formula	symmetry	case	method	highest spin magnetic moment among all atomic sites [μ_B]	experiment
BaSr<sub>2</sub>VAs<sub>3</sub>	Cmce	-	PBE	1.750	-
CoCl<sub>2</sub> (cobaltous chloride)	C2/m	with the lattice vectors of MnCl<sub>2</sub>	r2SCAN0	2.743	unstrained CoCl2 (rhombohedral, R-3m): ordered moment 3.1 μB (for Co, neutron diffraction)
CoRh2O4	Fd-3m	-	BLYP	2.218	ordered moment 3.11 μB (cubic spinel, for Co, 4 K, neutron powder diffraction)
HfVSe4	P4/mmm	-	PBE	1.869	-
NiClBr	-	sheet, two layers, turned 180°, Cl over Ni	MS2	1.587	-
FeMn3Te4	C2/m	-	r2SCAN	4.256	-
K2B2MnO6	R-3m	-	PBE+U	3.060	-
MnPS<sub>3</sub> (manganese thiophosphate)	C2/m	-	r2SCAN+rVV10	4.375	ordered moment 4.43 μB (for Mn, by neutron diffraction)